Calculated properties

Formula & Space group & Case & Theory & Remark & Result & observed \\
\hline
Mn2Pd3Au6 & C2/m & - & OFR2 & - & near-Fermi-level density of states (DOS, window half-width ≈ 0.4 eV) 0.370 states/eV per atom; spin polarization ratio near the Fermi energy -22.36 %; largest on-site spin moment 4.033 Bohr magnetons & - \\
Br$_6$Cs$_2$GaV & Fm-3m & - & r2SCAN+U+rVV10 & - & nearest-neighbour V–Br distance 2.56 Å; nearest-neighbour Ga–Br distance 2.91 Å; nearest-neighbour Cs–Br distance 3.87 Å & - \\
M′-type neodymium tantalate & - & - & DFT (r2SCAN) & - & centroid of the Nd-projected phonon DOS 149 cm^-1; centroid of the Ta-projected phonon DOS 185 cm^-1; centroid of the O-projected phonon DOS 448 cm^-1 & - \\
B2 MnZn(110) slab & Pm-3m & - & DFT (r2SCAN) & - & surface energy per unit area 1.49 J/m^2 & - \\
GaMn$_3$Pt$_4$ & I4/mmm & - & DFT (r2SCAN) & metallic, and in good metals electrons carry most of the heat & ratio of bulk modulus to shear modulus 2.28; P-wave velocity V$_P$ 4.53 km s⁻¹; shear sound velocity 2.38 km s⁻¹; average sound velocity 2.66 km s⁻¹; Debye temp. 324 K; minimum lattice thermal conductivity 0.86 W/m·K & - \\
tantalum disulfide & R-3m & - & r2SCAN+rVV10 & without LO-TO splitting & highest-frequency Γ mode without LO–TO splitting 381 cm^-1 & TaS2 (2H, P63/mmc): highest zone-centre phonon = 400 cm⁻¹ (Raman spectroscopy) \\
Ca$_2$O$_8$Pb$_3$ & C2/m & temperature: 300 & DFT (r2SCAN) & - & lattice contribution to the c-axis thermal conductivity at 300 K from Boltzmann transport theory at the r2SCAN level 2.76 W/m·K & - \\
Ag$_2$AlZn$_2$ & C2/c & - & DFT (r2SCAN) & - & average volume per atom 15.6 Å³ per atom & - \\
AuS$_8$Sc$_5$ & F-43m & - & DFT (PBEsol) & - & lowest optical-branch frequency at the BZ center (negative for an imaginary mode) 60.99 cm^-1; Δn (n$_e$ − n$_o$) 0.000 & - \\
C$_8$H$_7$BF$_3$K & Pca2$_1$ & - & r2SCAN+rVV10 & - & calculated smallest direct gap 3.38 eV & - \\
K$_2$Sb$_2$Se$_6$U & C2/m & - & r2SCAN+rVV10 & - & calculated smallest direct gap 0.75 eV; calculated SOC-corrected band gap 0.62 eV & - \\
CrNbS$_4$ & P2/m & - & r2SCAN+rVV10 & - & nearest-neighbour Cr–S distance 2.40 Å; nearest-neighbour Nb–S distance 2.43 Å & - \\